Crystal & Space group & System & Method & Remark & Result & observed \\
\hline
SnCu$_{6}$Pd & P-6m2, No. 187 & - & DFT (r2SCAN) & - & real relative permittivity (n² − k²) at 633 nm -18; imaginary part of the dielectric function at 633 nm 18 & - \\
KAsBrF$_{3}$ & P-1, No. 2 & - & DFT (r2SCAN) & - & mean Bader atomic volume of potassium 20.4 Å^3; mean Bader atomic volume of arsenic 15.2 Å^3; mean Bader atomic volume of bromine 39.4 Å^3; mean Bader atomic volume of fluorine 15.5 Å^3 & - \\
rutile SnO$_{2}$ & P4$_{2}$/mnm, No. 136 & Al-Zn pair (Al$_\text{Sn}$–Zn$_\text{Sn}$) & PBE0 & - & complex binding energy for (Al$_\text{Sn}$-Zn$_\text{Sn}$)$^{-2}$ formed from Al$_\text{Sn}^{-1}$ + Zn$_\text{Sn}^{-1}$ (isolated defects minus complex) 0.23 eV; complex binding energy for (Al$_\text{Sn}$-Zn$_\text{Sn}$)$^{-3}$ formed from Al$_\text{Sn}^{-1}$ + Zn$_\text{Sn}^{-2}$ (isolated defects minus complex) -0.71 eV & - \\
Cu$_{4}$Sc$_{3}$Ge$_{4}$ & Immm, No. 71 & (100) surface plane, Cu4Sc3Ge4 termination above Cu4Sc3Ge4 & DFT (r2SCAN) & - & outward shift δz of outer Sc atoms with respect to mid-slab -0.13 Å; outward shift δz of outer Cu atoms with respect to mid-slab -0.12 Å & - \\
qtz-C$_{8}$H$_{4}$F$_{6}$N$_{4}$Zn & - & - & hybrid DFT (HSE06) & - & calculated band gap 5.7 eV & - \\
Mn$_{2}$K$_{3}$Br$_{3}$Cl$_{4}$ & Immm, No. 71 & - & r2SCAN+U+rVV10 & - & electron DOS effective mass 1.0 m₀; conduction-band effective DOS at 300 K 2.5e+19 per cm³; energy separation to the next conduction band of the same spin 0.02 eV; hole effective mass 5.3 m₀; hole DOS effective mass 7.3 m₀; N$_{V}$ (300 K) 5e+20 per cm³ & - \\
CuMn$_{7}$P$_{12}$O$_{48}$ & P1, No. 1 & - & r2SCAN+U & - & magnetic moment 0.1 μB/atom & - \\
Al$_{3}$O$_{3}$N & Pnma, No. 62 & at 600 K & DFT (r2SCAN) & - & phononic part of the thermal conductivity for heat flow along the crystallographic a axis 18 W/m·K; lattice thermal conductivity κ$_{l}$ in the b direction 17 W/m·K; κ$_{lat}$ (c axis) 17 W/m·K & - \\
SnAg$_{2}$Te$_{3}$ & Cmc2$_{1}$, No. 36 & at 300 K & r2SCAN+rVV10 & - & phononic part of the thermal conductivity for heat flow along the crystallographic a axis 0.64 W/m·K; lattice thermal conductivity κ$_{l}$ in the b direction 0.55 W/m·K; κ$_{lat}$ (c axis) 0.67 W/m·K & - \\
Ni$_{3}$Sc$_{2}$Ge & P6$_{3}$/mmc, No. 194 & - & DFT (r2SCAN) & - & electric field gradient V$_{zz}$ at Sc -0.60 ×10²¹ V/m²; electric field gradient asymmetry η at the scandium nucleus 0.00; magnitude of the Sc quadrupole coupling constant 3.17 MHz; highest zero-field quadrupole resonance frequency of the Sc nuclei 0.678 MHz; electric field gradient V$_{zz}$ at Ni -1.65 ×10²¹ V/m²; electric field gradient asymmetry η at the nickel nucleus 0.81 & - \\
ZrRb$_{2}$S$_{4}$ & Pbca, No. 61 & - & r2SCAN+rVV10 & - & hull distance 0.0 meV atom⁻¹; atomisation energy per atom 4.38 eV/atom; D$_{calc}$ 3.35 g cm⁻³ & - \\
C$_{16}$H$_{12}$N$_{2}$S$_{2}$ & P2$_{1}$/m, No. 11 & - & r2SCAN+rVV10 & - & magnitude of the S quadrupole coupling constant 36.9 MHz; highest zero-field quadrupole resonance frequency of the S nuclei 20.6 MHz & - \\
Sn$_{9}$La$_{2}$Ca & P4/mmm, No. 123 & - & DFT (r2SCAN) & - & calculated E$_{g}$ (with SOC) 0.00 eV & - \\
CuSmS$_{2}$ & P2$_{1}$/c, No. 14 & - & DFT (r2SCAN) & - & C$_{11}$ 116 GPa; C$_{12}$ 58.7 GPa; C$_{13}$ 57.9 GPa; C$_{22}$ 172 GPa; C$_{23}$ 55.0 GPa; C$_{33}$ 135 GPa & - \\
Ga$_{2}$Y$_{3}$Si$_{2}$ & C2/m, No. 12 & - & DFT (r2SCAN) & - & density of states at the Fermi energy 0.47 per eV per atom & - \\
Lu$_{2}$O$_{3}$ & P-3m1, No. 164 & at 8 GPa & DFT-PBEsol & without LO-TO splitting & ω$_{max}$(Γ) 562 cm-1 & Lu2O3 (Ia-3) at ambient pressure: highest zone-centre phonon 612 cm⁻¹ (Raman) \\